Computed values

| Crystal | Space group | Case | Theory | Remark | Result | measured |
|---|---|---|---|---|---|---|
| barium titanium oxide BaTiO3 | C2221 | calcium replacing barium (Ca(Ba)) (site 1 of 2), 1 of 6 replaced | optB88-vdW | doubtful: it includes the strain energy of another functional's geometry | energy of substitution 0.73 eV | - |
| interface between crystalline AuNb and Al2O3, with 2 O/nm² at the interface | - | - | r²SCAN with HSE06 band edges | a learned potential made the glass; doubtful | hole Schottky barrier 3.912 eV | - |
| Na6OTe2 | Fm-3m | - | DFT-r2SCAN | - | crystal density 3.05 g/cm3; formation energy with respect to competing phases 67 meV per atom; cohesive energy 2.67 eV/atom | - |
| PdAg2F | P4/mmm | - | DFT-r2SCAN | - | avg. Bader vol. (Pd) 16.5 Å3; avg. Bader vol. (Ag) 15.5 Å3; avg. Bader vol. (F) 10.8 Å3 | - |
| Sr-Pt-Zn compound Sr2Pt3Zn | P63/mmc | - | DFT-r2SCAN | - | Re(ε) at 633 nm -0.19; optical dielectric constant (imaginary part, 633 nm) 18 | - |
| Ba5As2OS | Cmc21 | - | HSE06+SOC | - | intrinsic Seebeck coefficient along the a axis at 600 K 80 μV K⁻¹; undoped b-axis Seebeck coefficient at 600 K 351 μV K⁻¹; undoped b-axis Seebeck coefficient at 900 K 301 μV K⁻¹; Seebeck tensor component Scc at 600 K without doping -529 μV K⁻¹; Seebeck tensor component Scc at 900 K without doping -455 μV K⁻¹ | - |
| 57.1HfO2-20Y2O3-19.3Ta2O5-3.6La2O3 glass (mol%) | - | - | r²SCAN+rVV10 | a learned potential made the glass; this method failed its lab check; its conductivities tend to be low | Allen–Feldman κ at 100 K 0.413 W/(m K); Allen–Feldman κ at 150 K 0.564 W/(m K); Allen–Feldman κ at 200 K 0.676 W/(m K); Allen–Feldman κ at 250 K 0.755 W/(m K); Allen–Feldman κ at 400 K 0.883 W/(m K); Allen–Feldman κ at 500 K 0.922 W/(m K) | - |
| Rb2TlBiBr6 | P21/c | - | r²SCAN+rVV10 | - | centre of gravity of the occupied Bi 6s states with respect to the top of the valence band -10.03 eV; occupation n_6p per Bi atom 2.0; occupation n_4p per Br atom 5.5; centre of gravity of the occupied Br 4p states with respect to the top of the valence band -2.06 eV | - |
| HfGeSe6 | C2/m | - | r²SCAN+rVV10 | - | electron effective mass for density of states calculations 0.25 mₑ; conduction band effective density of states Nc at 300 K 3.1e+18 cm⁻³; spacing of the two lowest CBs 0.46 eV; hole mass 0.49 mₑ; mdh* 0.67 mₑ; effective DOS Nv (T = 300 K) 1.4e+19 cm⁻³ | - |
| WN(10-10)/LaAsTe(001) interface | - | - | r²SCAN+rVV10 with HSE06 band edges | this method failed a lab check: a barrier's change between two metals on one substrate | electron Schottky barrier 0.188 eV; hole Schottky barrier 0.267 eV | - |
| rubidium potassium manganese oxide Rb2KMnO4 | Imm2 | - | r²SCAN+U | - | heat of formation -1.74 eV/atom | - |
| zinc indium telluride ZnIn2Te4 | R3m | - | rVV10 | without LO-TO splitting | highest-frequency Γ mode without LO–TO splitting 177 cm⁻¹ | ZnIn2Te4 (I-4): highest zone-centre phonon = 171 cm⁻¹ (far-infrared reflectivity) |